Computed values

## Zr2NiAsP (P63/mmc)
r2SCAN meta-GGA results
resistivity at 300 K: 43.0 μΩ cm

## TiNb5Ir2 (P-4m2)
PBEsol+SOC results
resistivity at 300 K: 26.0 μΩ cm

## Ru2Al7 intermetallic (P-31m, No. 162)
GGA-PBEsol results
remark: doubtful
resistivity at 300 K: 25.6 μΩ cm

## Th2NiIr (P21/m)
r2SCAN meta-GGA results
resistivity at 300 K: 16.0 μΩ cm

## ZnVGe (P4/nmm)
r2SCAN meta-GGA results
resistivity at 300 K: 38.5 μΩ cm

## orthorhombic ruthenium diboride, +0.5% biaxial strain in the (010) plane
GGA-PBEsol results
resistivity at 300 K: 30.3 μΩ cm
measured: unstrained RuB2 (orthorhombic layered, puckered boron honeycomb, Pmmn): resistivity = 22.5 μΩ cm (315 K, electrical transport)

## W (tungsten), +2.25% uniaxial strain along [110], other dimensions held
r2SCAN meta-GGA results
resistivity at 300 K: 5.6 μΩ cm
measured: unstrained W (bcc, Im-3m): resistivity = 5.6 μΩ cm (298 K)

## ScTiMo4 intermetallic (F-43m, No. 216)
r2SCAN meta-GGA results
resistivity at 300 K: 18.5 μΩ cm

## Pt5InAs (platinum indium arsenide) (P4/mmm, No. 123)
PBEsol+SOC results
resistivity at 300 K: 16.0 μΩ cm

## CaZn2 (P63/mmc)
r2SCAN meta-GGA results
resistivity at 300 K: 23.0 μΩ cm

## Ti3CAs (Cmcm)
r2SCAN meta-GGA results
resistivity at 300 K: 34.0 μΩ cm

## rock-salt scandium bismuthide (Fm-3m, No. 225)
r2SCAN meta-GGA results
resistivity at 300 K: 19.6 μΩ cm

## TiVMoRu intermetallic (F-43m, No. 216)
GGA-PBEsol results
resistivity at 300 K: 12.9 μΩ cm

## DyAu2Si2 (dysprosium gold silicide) (I4/mmm, No. 139)
r2SCAN meta-GGA results
resistivity at 300 K: 19.0 μΩ cm

## Hf2CSe (P63/mmc)
GGA-PBEsol results
resistivity at 300 K: 12.9 μΩ cm

## CoRu3 intermetallic (P-6m2, No. 187)
GGA-PBEsol results
resistivity at 300 K: 9.8 μΩ cm